First-principles data

Ba3Fe2O7 in I4/mmm by r²SCAN+U -> volume scaling exponent of the magnetic moment 0.21, inverse volume compressibility 115 GPa
Ag3PbBr2F6 in C2/m, No. 12 by r2SCAN -> principal component of the electric field gradient at the lead site 11.6 ×10²¹ V/m², asymmetry parameter η of the Pb EFG tensor 0.41, principal component of the electric field gradient at the bromine site 26.2 ×10²¹ V/m², asymmetry parameter η of the Br EFG tensor 0.53, Br quadrupolar coupling magnitude 196 MHz, highest Br NQR frequency 102 MHz
Sc2Zn3Ga in Fmmm, No. 69 by r2SCAN -> first-neighbor distance r(Zn–Zn) 2.46 Å, distance between the nearest zinc and gallium atoms 2.49 Å, distance between the nearest scandium and zinc atoms 2.94 Å, distance between the nearest scandium and gallium atoms 2.96 Å
LaPd2Ga5 in Immm, No. 71 by r2SCAN -> Im ε_inter at ħω = 3 eV 13, Im ε_inter at ħω = 5 eV 7.2
Na4ReO5 in P-1, No. 2 by r²SCAN shifted to the HSE06 gap -> calculated absorption onset energy minus bandgap 0.03 eV, threshold energy for direct absorption of 10 per micrometer 1.77 eV, direct optical absorption coefficient α at λ = 589 nm 11 per μm, η_max of an ideal 0.5 μm thick solar cell (direct transitions only) 19.3 %
Cu2BeGeS4 in I-42m, No. 121 by r2SCAN -> phonon contribution to the Helmholtz free energy (T = 50 K) 47 meV atom⁻¹, phonon contribution to the Helmholtz free energy (T = 100 K) 44 meV atom⁻¹, phonon contribution to the Helmholtz free energy (T = 200 K) 31 meV atom⁻¹, phonon contribution to the Helmholtz free energy (T = 298 K) 9 meV atom⁻¹, phonon contribution to the Helmholtz free energy (T = 600 K) -100 meV atom⁻¹, phonon contribution to the Helmholtz free energy (T = 1000 K) -303 meV atom⁻¹
V3Mo2Cr4 in P-3m1, No. 164, (10-10) slab, film 7.2 angstroms in thickness by HSE06 (remark: doubtful: it includes the strain energy of another functional's geometry) -> E_surf 3.58 J/m2
V2WIr5 in Pbam by r2SCAN -> bulk resistivity times mean free path along the axis where the product is largest 20.3 ×10⁻¹⁶ Ω m²
Ba6RhN2Cl3 in C2/m, No. 12 by HSE06 -> calculated energy band gap 1.88 eV
BaLa2Co in C2/m by r2SCAN -> cell volume per atom 37.3 Å3/atom
SrTiPt2Ga in I-4m2, No. 119, -1% (001) biaxial strain by r²SCAN-L -> average DOS within approximately ±0.2 eV of the Fermi level 0.999 states/eV per atom, ΔE vs. the undeformed cell 1.830 meV atom⁻¹, mean in-plane stress σ∥ (positive = tensile) -1.135 GPa
AuCuAg in P3m1, No. 156 by vdW-DF-cx -> average DOS within approximately ±0.2 eV of the Fermi level 0.279 states/eV per atom
CuNbO3 in C2/m, No. 12, (001) biaxial strain, ε∥ = +2.4%, ε⊥ = 0 by r2SCAN -> calculated lowest direct bandgap 1.170 eV; vs lab value: unstrained CuNbO3 (C2/m): smallest direct gap 2.09 eV (powder, diffuse reflectance)
CsPH in P1, No. 1 by SCAN -> cell volume per atom 32.3 Å3/atom
BeGeP2 in I-42d, P on Ge's site by r²SCAN with HSE06 band edges (remark: further charges may be stable) -> E(+/0) - E_VBM 1.48 eV, E_CBM - E(+/0) 0.14 eV
AgRuF5 in C2/c by r²SCAN shifted to the HSE06 gap -> static index of refraction (electronic only) 1.82, ion-clamped dielectric constant 3.32, n at 589 nm 1.99, birefringence Δn at long wavelengths 0.141, 589 nm birefringence 0.222, threshold energy for direct absorption of 1 per micrometer 2.49 eV